{"compound": "cinnabar (HgS)", "space_group": "P3221", "system": "In on Hg's site, in the growth that favours it most", "method": "r²SCAN+rVV10 with HSE06 band edges", "formation energy with the Fermi level at midgap [eV]": 0.36}
{"compound": "film of lithium(110) on Pd5B2(201)", "method": "r²SCAN+rVV10", "work of separation W_sep [J m⁻²]": 2.62, "shortest interatomic distance across the interface [Å]": 2.34, "ΔΦ (Li relative to Pd5B2) [eV]": -1.66}
{"compound": "In2Al3PAs4", "space_group": "Cm", "system": "(010) face, 8.2 Å film", "method": "r²SCAN+SOC", "remark": "doubtful: it includes the strain energy of another functional's geometry", "surface energy per unit area [J m⁻²]": 0.74}
{"compound": "NaAuF6", "space_group": "R-3", "method": "r2SCAN meta-GGA", "min. optical phonon freq. at Γ (imag. as negative) [cm-1]": -54.95, "average high-frequency dielectric constant": 2.700, "directionally averaged long-wavelength refractive index": 1.643, "linear birefringence (e-ray index minus o-ray index)": 0.085}
{"compound": "Li2MnSnS4", "space_group": "Pc", "method": "r2SCAN meta-GGA", "unsigned on-site spin magnetic moment (Mn, w/ SOC) [μB]": 4.19}
{"compound": "Mg2RhGa3", "space_group": "C2/c", "method": "r2SCAN meta-GGA", "imaginary part of the interband dielectric function at 3 eV": 19, "imaginary part of the interband dielectric function at 5 eV": 8.2}
{"compound": "SbInS3", "space_group": "P21/m", "method": "DFT (PBEsol)", "static dielectric constant ε0": 47.5}
{"compound": "LaInZnTe3", "space_group": "P21/m", "method": "DFT (PBEsol)", "calculated band-gap energy [eV]": 0.46}
{"compound": "BiBO3 (bismuth orthoborate)", "space_group": "P21/c", "system": "hole carriers", "method": "HSE06 with spin–orbit coupling", "Seebeck coefficient α for a doping density of 1e+18/cm³ at room temperature [μV/K]": 508, "Seebeck coefficient α for a doping density of 1e+19/cm³ at room temperature [μV/K]": 312, "Seebeck coefficient α for a doping density of 1e+20/cm³ at room temperature [μV/K]": 137, "Seebeck coefficient α for a doping density of 1e+21/cm³ at room temperature [μV/K]": 46}
{"compound": "MnSe (manganese(II) selenide)", "space_group": "P4/nmm", "method": "DFT-LDA", "density of electronic states g(E) within roughly 0.4 eV on either side of the Fermi level [states/eV per atom]": 0.060, "max. atomic spin moment ms [μB]": 4.096}
{"compound": "Ba2Pd6SiB", "space_group": "R-3m", "method": "r2SCAN meta-GGA", "per-atom electron population of the occupied Ba(5p) states": 6.0, "mean energy of the filled barium 5p states measured from the Fermi level [eV]": -13.41, "per-atom electron population of the occupied Pd(4d) states": 9.4, "mean energy of the filled palladium 4d states measured from the Fermi level [eV]": -3.15, "per-atom electron population of the occupied Si(3p) states": 3.1, "mean energy of the filled silicon 3p states measured from the Fermi level [eV]": -3.22}
{"compound": "ZrGeO4 (zirconium orthogermanate)", "space_group": "I41/a", "system": "-0.75% biaxial strain in the (001) plane", "method": "rigid-ion Morse (force field)", "min. optical phonon freq. at Γ (imag. as negative) [cm-1]": 162.4}
{"compound": "Sr7Ru6O21", "space_group": "R3", "method": "r2SCAN meta-GGA", "Sr-4d N(EF) per eV per Sr atom": 0.007, "Ru-4d N(EF) per eV per Ru atom": 0.27, "O-2p N(EF) per eV per O atom": 0.041}
{"compound": "AgBiOSe", "space_group": "Pca21", "method": "r2SCAN meta-GGA", "energy above the ground-state hull [meV per atom]": 0.0, "cohesive energy [eV atom⁻¹]": 3.34, "theoretical density [g/cc]": 8.90, "DFT+SOC formation energy [eV atom⁻¹]": -0.602}
{"compound": "LiCuU2O2Se2", "space_group": "P-4m2", "method": "r2SCAN meta-GGA", "maximum spin moment within an atomic sphere [μB]": 2.28}
{"compound": "ScNi4Au", "space_group": "F-43m", "system": "neutral Au-on-Ni antisite, 24-atom cell, from the pure elements", "method": "DFT (PBEsol)", "ΔEf [eV]": 0.28}
{"compound": "indium phosphide–In0.75Al0.25As0.4375P0.5625 heterointerface, strained to InP (001)", "method": "HSE06 with spin–orbit coupling", "conduction band discontinuity ΔEc (positive if higher in In0.75Al0.25As0.4375P0.5625) [eV]": 0.128, "valence band discontinuity ΔEv (positive if higher in InP) [eV]": -0.0969, "calculated bandgap of InP [eV]": 1.38, "calculated bandgap of In0.75Al0.25As0.4375P0.5625 [eV]": 1.42}
{"compound": "ZrMnCu4", "space_group": "F-43m", "method": "r2SCAN meta-GGA", "real relative permittivity (n² − k²) at 633 nm": -1.9, "Im(ε) at 633 nm": 22}
{"compound": "CuCdAlS3", "space_group": "Cm", "system": "electrons as charge carriers", "method": "HSE06 with spin–orbit coupling", "Seebeck coefficient α for a doping density of 1e+18/cm³ at 600 K [μV/K]": -393, "Seebeck coefficient α for a doping density of 1e+19/cm³ at 600 K [μV/K]": -204, "Seebeck coefficient α for a doping density of 1e+20/cm³ at 600 K [μV/K]": -67}
{"compound": "MnVCo6Ga4", "space_group": "C2/m", "method": "r²SCAN+rVV10", "remark": "doubtful", "volume per atom [Å³ per atom]": 11.6}
{"compound": "VMn3Ni12", "space_group": "P4/mmm", "method": "r2SCAN meta-GGA", "principal component of the electric field gradient at the vanadium site [×10²¹ V/m²]": 0.28, "η of the EFG at V": 0.00, "magnitude of CQ(V) [MHz]": 0.351, "highest pure quadrupole resonance frequency of vanadium [MHz]": 0.075}
{"compound": "Ti2Ag", "space_group": "I4/mmm", "system": "at 300 K", "method": "r2SCAN meta-GGA", "remark": "metallic, and in good metals electrons carry most of the heat; the lattice part leaves out scattering by electrons, so may be too high", "Wiedemann–Franz electronic thermal conductivity at room temperature [W m⁻¹ K⁻¹]": 33, "a-axis lattice thermal conductivity [W m⁻¹ K⁻¹]": 12, "lattice contribution to the b-axis thermal conductivity [W m⁻¹ K⁻¹]": 12, "LTC along the c-axis [W m⁻¹ K⁻¹]": 5.7}
{"compound": "Hf6IrSn2", "space_group": "P-62m", "system": "119Sn Mössbauer spectrum", "method": "r2SCAN meta-GGA", "chemical isomer shift of tin relative to SnO2 or CaSnO3 [mm/s]": 1.65, "ΔEQ(Sn) [mm/s]": -1.27, "principal component of the electric field gradient at the tin site [×10²¹ V/m²]": 15.3, "η of the EFG at Sn": 0.00}
{"compound": "Hf5NbRu4", "space_group": "P4/mmm", "method": "r2SCAN meta-GGA", "N(EF) including spin-orbit coupling [per eV per atom]": 0.40, "cohesion energy calculated with SO coupling [eV atom⁻¹]": 6.77}
{"compound": "TiMnCo2Pt2Al2", "space_group": "P-4m2", "method": "r2SCAN meta-GGA", "G [GPa]": 90.2, "elastic modulus (E) [GPa]": 232, "negative ratio of transverse to axial strain": 0.29, "theoretical density [g/cc]": 10.1, "bulk modulus under hydrostatic loading [GPa]": 181, "A^U": 0.73}
{"compound": "BiRhO3", "space_group": "R-3", "experiment": "BiRhO3 (Pnma): band gap = 1.3 eV (powder, diffuse reflectance)", "method": "HSE06+D3", "calculated band-gap energy [eV]": 2.40}
{"compound": "La5Ag3", "space_group": "P4/mmm", "method": "DFT (PBEsol)", "remark": "without LO-TO splitting", "maximum zone-center phonon frequency (no LO-TO splitting) [cm-1]": 106}
{"compound": "CaScS2F", "space_group": "P4/nmm", "method": "r²SCAN shifted to the HSE06 gap", "calculated optical absorption onset relative to Eg [eV]": 1.77, "absorption threshold for vertical transitions at α = 10 μm⁻¹ [eV]": 3.31, "α_direct at λ = 589 nm [per μm]": 0.72, "ideal PCE at 0.5 μm absorber thickness (direct transitions only) [%]": 13.4}
{"compound": "AgAlSiS4", "space_group": "I-4", "system": "-0.5% biaxial strain in the (001) plane", "method": "N12", "volume per atom [Å³ per atom]": 21.5}
{"compound": "CsCuFe2I8", "space_group": "C2/m", "method": "r²SCAN+U+rVV10", "per-atom electron population of the occupied I(5p) states": 5.4, "barycentre of the filled part of the I 5p band referenced to the valence band edge Ev [eV]": -2.13}
{"compound": "Cr2SiO4 (chromous orthosilicate)", "space_group": "Fddd", "system": "transition: Néel", "method": "HSE06 fit to orders, Monte Carlo", "Néel temperature TN from a fit to HSE06 energies of magnetic orderings [K]": 95}
{"compound": "CaPdAuAg", "space_group": "I-4m2", "system": "(100) face, 6.3 Å film", "method": "DFT (PBEsol)", "remark": "doubtful", "density of electronic states g(E) within roughly 0.2 eV on either side of the Fermi level [states/eV per atom]": 0.400}